OSc6Sn2 [#164] by r2SCAN+rVV10 -> volume 20 Å³/atom
CuAu (101) on a C49-structured TiSi2 (010) substrate by r2SCAN+rVV10 -> work of separation 2.95 J/m², work of adhesion (at most twice the metal's surface energy) 2.81 J/m², contact angle 0 degrees, spacing 1.77 Å
KNb2S4 [#44] by r2SCAN, from the Fermi surface -> mean plasma frequency 2.18 eV
FeKNa2O3 [#62] by hybrid DFT (HSE06) -> sizes of the largest moments within atomic spheres (Fe) 3.70 μB, sizes of the largest moments within atomic spheres (O) 0.21 μB
Al2BiSbTe4 [#10], on the lattice of Al2BiAsTe4 by PET-OMAD-S (machine-learned potential) -> lowest optical phonon at the zone centre (negative if imaginary) 30.97 cm⁻¹
GePtSr [#187] by DFT (r2SCAN) -> interband ε2 (3 eV) 5.0, interband ε2 (5 eV) 5.2
NiSi0.5Ge0.5(010) contact on Si0.5Ge0.5(001) with Al at the Ge or Si site of the interface, 1.62×10¹⁴ per cm² by DFT (r2SCAN) (remark: an idealized interface; this method failed its lab check) -> energy relative to the main interface site (in place of Ge, in the interior of Si0.5Ge0.5) 1.39 eV, energy relative to the main interface site (in place of Si, in the interior of Si0.5Ge0.5) 1.36 eV, energy relative to the main interface site (in place of Si, in the seventh atomic layer of Si0.5Ge0.5) 1.34 eV, energy relative to the main interface site (in place of Ge, in the third atomic layer of Si0.5Ge0.5) 1.14 eV, energy relative to the main interface site (in place of Ge, in the first atomic layer of Si0.5Ge0.5) 0.55 eV, energy relative to the main interface site (in place of Ge, in the second atomic layer of NiSi0.5Ge0.5) 0.46 eV
CaCo9Sc2 [#166] by r2SCAN+SOC -> orbital moments (spins along a, Ca) -0.002 μB
Br6InTl2Tm [#146] by r2SCAN+rVV10 (remark: 4f levels left out) -> energy above hull 34 meV/atom, density 5.60 g/cm³, formation energy with spin-orbit coupling -1.317 eV/atom
TiO glass (atomic ratio Ti:O = 33.3:66.7), W-for-Ti substitution (WTi), mean over sites by hybrid DFT (HSE06) (remark: this method missed its lab check; a learned potential made the glass; only 3 of 6 sites gave a value) -> vertical level above valence band (charge +2 to +1) 4.05 eV, vertical level below conduction band (charge +2 to +1) 0.19 eV
BaCCuF2O3 [#57] by DFT (r2SCAN) -> volume 12 Å³/atom; vs lab value: volume 12.48 Å³/atom (diffraction)
Bi2Ga2Y5 [#64] by r2SCAN+rVV10 -> field gradient Vzz (Ga) 5.87 ×10²¹ V/m², field gradient's asymmetry (Ga) 0.02, quadrupole coupling size (Ga) 24.3 MHz, highest NQR line (Ga) 12.1 MHz, field gradient Vzz (Bi) 5.35 ×10²¹ V/m², field gradient's asymmetry (Bi) 0.52
RuFeAl2 [Fm-3m], (110) surface, 6.2 Å film by DFT (r2SCAN) -> density of states within about 0.2 eV of the Fermi level 0.472 states/eV per atom, spin polarisation near the Fermi level -29.63 %, largest spin moment on one atom 2.698 μB
Y4Pd2Zn [R-3m] by DFT (r2SCAN) -> field gradient Vzz (Pd) 0.23 ×10²¹ V/m², field gradient's asymmetry (Pd) 0.00, quadrupole coupling size (Pd) 3.70 MHz, highest NQR line (Pd) 1.11 MHz, field gradient Vzz (Zn) 0.29 ×10²¹ V/m², field gradient's asymmetry (Zn) 0.00
KLaSe4 [#125] by r2SCAN+SOC -> valence spin splitting 0.00 meV, valence spin splitting coefficient α 0.00 eV Å, conduction spin splitting 0.00 meV, conduction spin splitting coefficient α 0.00 eV Å
AlHf2Nb [#225] by DFT (r2SCAN) -> bulk modulus 132 GPa